DFT results

cubic CsSrCl3 (Pm-3m); DFT-HSE06; theoretical smallest direct band-gap energy Eg,dir: 6.60 eV
monoclinic Na₂ZrO₃ (C2/m); DFT-HSE06; theoretical smallest direct band-gap energy Eg,dir: 6.14 eV
cubic double perovskite Sr₂AlNbO₆; DFT-HSE06; theoretical smallest direct band-gap energy Eg,dir: 4.61 eV; crystal density: 5.54 g/cm^3; decomposition energy ΔEd (compound minus competing phases): -30 meV atom⁻¹
tetragonal KFeO₂ (I4̄2d); DFT-r2SCAN; theoretical smallest direct band-gap energy Eg,dir: 2.64 eV
trigonal Ca₅Pb₂S₂I₁₀ (P3m1); DFT-HSE06; theoretical smallest direct band-gap energy Eg,dir: 2.27 eV
rock salt RbCl; DFT-HSE06; theoretical smallest direct band-gap energy Eg,dir: 6.35 eV; vs lab value: band gap = 8.2 eV (rocksalt, 80 K, direct, Γ15(3/2)-Γ1 interband threshold, optical absorption)
monoclinic Th(AsO₄)Cl (C2/c); DFT-HSE06; theoretical smallest direct band-gap energy Eg,dir: 6.56 eV
RbRu(CO3)2 (R-3); r2SCANh; theoretical smallest direct band-gap energy Eg,dir: 1.89 eV; crystal density: 3.89 g/cm^3
tetragonal CsLa₂I₅ (P4/mbm); DFT-HSE06; theoretical smallest direct band-gap energy Eg,dir: 0.84 eV
TlAgSe (Pnma); DFT-HSE06; theoretical smallest direct band-gap energy Eg,dir: 1.18 eV
hexagonal Tl₃MnF₅ (P6₃/mcm); r2SCAN+U; theoretical smallest direct band-gap energy Eg,dir: 2.54 eV
cubic Li₂ZnSi (F4̄3m); DFT-r2SCAN; theoretical smallest direct band-gap energy Eg,dir: 1.46 eV
spinel Lu₂MgSe₄; DFT-HSE06; theoretical smallest direct band-gap energy Eg,dir: 2.29 eV
monoclinic Li₂CaMgC₄N₂ (Cm); DFT-r2SCAN; theoretical smallest direct band-gap energy Eg,dir: 3.09 eV
orthorhombic K₄Li₂BiSb (Pmma); HSE06+D3; theoretical smallest direct band-gap energy Eg,dir: 1.04 eV; crystal density: 3.28 g/cm^3; decomposition energy ΔEd (compound minus competing phases): 67 meV atom⁻¹
cubic ZrNBr (P2₁3); r2SCAN+rVV10; theoretical smallest direct band-gap energy Eg,dir: 2.94 eV
tetragonal Na₂SrGeSe₄ (I4̄2m); DFT-HSE06; theoretical smallest direct band-gap energy Eg,dir: 2.65 eV
Hg8Br3Cl (Cm); DFT-HSE06; theoretical smallest direct band-gap energy Eg,dir: 1.74 eV
KTlCl4 (I41/a); DFT-HSE06; theoretical smallest direct band-gap energy Eg,dir: 3.67 eV
β-MgCl₂ (P3̄m1); r2SCAN+rVV10; theoretical smallest direct band-gap energy Eg,dir: 6.33 eV; vs lab value: MgCl2 (R-3m): band gap = 9.2 eV
Sb2O2(SO4) (C2); DFT-PBE; theoretical smallest direct band-gap energy Eg,dir: 4.28 eV
NO3Br (P21/m); DFT-HSE06; theoretical smallest direct band-gap energy Eg,dir: 4.16 eV
RaSrHf2O6 (Pmma); DFT-HSE06; theoretical smallest direct band-gap energy Eg,dir: 5.38 eV
trigonal BiMnRuO₆ (P3̄1c); DFT-r2SCAN; theoretical smallest direct band-gap energy Eg,dir: 1.00 eV
orthorhombic Ba₂GeS₄ (Pnma); r2SCANh; theoretical smallest direct band-gap energy Eg,dir: 3.44 eV; crystal density: 4.11 g/cm^3; decomposition energy ΔEd (compound minus competing phases): 18 meV atom⁻¹; vs lab value: density = 4.19 g/cm³ (orthorhombic, calculated from X-ray cell)
tetragonal ZnVF₄ (I4₁md); DFT-HSE06; theoretical smallest direct band-gap energy Eg,dir: 2.57 eV
monoclinic ZrNbS₆ (Pm); DFT-HSE06; theoretical smallest direct band-gap energy Eg,dir: 1.30 eV
SrSn2Se4 (Ama2); DFT-HSE06; theoretical smallest direct band-gap energy Eg,dir: 1.98 eV
Ga3AlO6 (R3); DFT-HSE06; theoretical smallest direct band-gap energy Eg,dir: 5.45 eV; vs lab value: Al0.5Ga1.5O3 (alloy, monoclinic beta, C2/m): band gap = 5.15 eV (film, XPS energy loss onset)
orthorhombic K₂NaOI (Cmcm); r2SCAN+rVV10; theoretical smallest direct band-gap energy Eg,dir: 1.06 eV
LuBiO2Cl2 (R3m); DFT-HSE06; theoretical smallest direct band-gap energy Eg,dir: 4.49 eV
monoclinic CoFe₂O₂F₄ (P2₁); r2SCAN+U; theoretical smallest direct band-gap energy Eg,dir: 2.58 eV